Calculated properties

Crystal & Symmetry & Case & Method & Remark & Result & observed \\
\hline
SrAl2TiO6 & C2/c & - & r2SCAN & - & quadrupole coupling size (Al) 2.15 MHz; highest NQR line (Al) 0.577 MHz; field gradient Vzz (Ti) -7.49 ×10²¹ V/m²; field gradient's asymmetry (Ti) 0.67; quadrupole coupling size (Ti) 44.7 MHz; highest NQR line (Ti) 9.13 MHz & - \\
In in place of Si at the interface of TiSi(111) on Si(001) & - & 1.12×10¹⁴ per cm² & HSE06 & a nearly equal site gives another shift; an idealized interface; the same calculation in r2SCAN failed its lab check & electron barrier 0.70 eV; hole barrier 0.45 eV & - \\
S$_4$SrY$_2$ & Pnma, orthorhombic & - & r2SCAN & - & rms displacement at 298 K (S, a) 0.098 Å; rms displacement at 298 K (S, b) 0.086 Å; rms displacement at 298 K (S, c) 0.092 Å & - \\
body-centered cubic W & - & -0.5% [111] uniaxial strain & GFN1-xTB (tight binding) & - & volume 17.0 Å³ per atom & unstrained W (Im-3m): volume = 15.85 Å³/atom (diffraction) \\
Br$_6$NaRb$_2$Tl$_3$ & C2/m, monoclinic & - & r2SCAN+rVV10 & - & electron mass (at 3° from a) 0.38 m_e; electron mass (along b) 0.40 m_e; electron mass (at 3° from the normal to the ab plane) 0.68 m_e & - \\
FeMg$_2$Rh$_3$ & P4/mmm, tetragonal & - & r2SCAN & metallic, and in good metals electrons carry most of the heat & bulk over shear modulus 1.86; longitudinal sound speed 5.66 km/s; transverse sound speed 3.17 km/s; mean sound speed 3.52 km/s; Debye temperature 433 K; minimum lattice thermal conductivity 1.1 W/(m K) & - \\
Ga2AlP2Bi & I-4m2 & - & r2SCAN & doubtful: the gap is so narrow that the bands may be inverted & hole mass (harmonic mean over directions) 0.092 m_e & - \\
MgO$_3$Tc & R3c, rhombohedral & - & HSE06 & - & largest atomic moment 1.68 μB; magnetisation 0.00 T; lead of parallel spins over the best other order -99 meV per magnetic atom & - \\
HgGaPaCl6 & P-31c & - & r2SCAN+rVV10 & - & field gradient Vzz (Cl) 3.19 ×10²¹ V/m²; field gradient's asymmetry (Cl) 0.82; quadrupole coupling size (Cl) 6.31 MHz; highest NQR line (Cl) 3.49 MHz & - \\
RbSmMo2O8 & Pbcn & Mo on Sm's site & r2SCAN with HSE06 band edges & 4f levels left out & transition level above valence band (+2/+1) 2.06 eV; transition level below conduction band (+2/+1) 3.05 eV; transition level above valence band (+1/0) 2.98 eV; transition level below conduction band (+1/0) 2.13 eV & - \\
CuFe$_2$NNi & P4/mmm, tetragonal & - & r2SCAN & - & magnetisation 1.27 T; spin polarisation at Fermi level -63 % & - \\
Cu$_2$O$_5$Pt (100) & C2/c, monoclinic & terminated by O over Cu & r2SCAN & - & tensile surface stress averaged over directions 2.7 N/m & - \\
C$_6$H$_4$O$_2$NBr & P-1, triclinic & - & r2SCAN+rVV10 & - & hole mass (at 4° from [11−1]) 1.2 m_e; hole mass (at 13° from [1−1−1]) 5.6 m_e & - \\
La$_4$Pd$_3$Rh & Cm, monoclinic & Cc ordered phase & PBEsol & - & volume 24.0 Å³ per atom & - \\
ErHSe & P-6m2 & - & Boltzmann equation in the hybrid HSE06 & - & share of the lattice thermal conductivity that is tunnelling between modes at 300 K by the Boltzmann equation in HSE06 0.09 %; ratio of the best direction's lattice thermal conductivity to the worst's at 300 K by the Boltzmann equation in HSE06 1.21; lattice thermal conductivity in its worst direction at 300 K by the Boltzmann equation in HSE06 18.01 W/(m K); mean width of the phonons, as a share of their frequency, at 300 K by the Boltzmann equation in HSE06 0.32 %; mean lattice thermal conductivity at 300 K by the Boltzmann equation in HSE06 20.48 W/(m K); mean lattice thermal conductivity in HSE06 at 300 K in grains of 20 nm 5.4 W/(m K) & - \\
beta-Ga$_2$O$_3$ & - & pair made of aluminum substituting for gallium and sulfur substituting for oxygen & HSE06 & Al_Ga–S_O(+6) can rearrange into a lower defect; Al_Ga–S_O(+6) may not be converged; the host may rearrange around Al_Ga–S_O(+6); S_O(+4) may not be converged; the host may rearrange around S_O(+4) & binding energy (positive if they attract) (Al_Ga(0) + S_O(+4) + 2 h⁺ → Al_Ga–S_O(+6)) 0.54 eV & - \\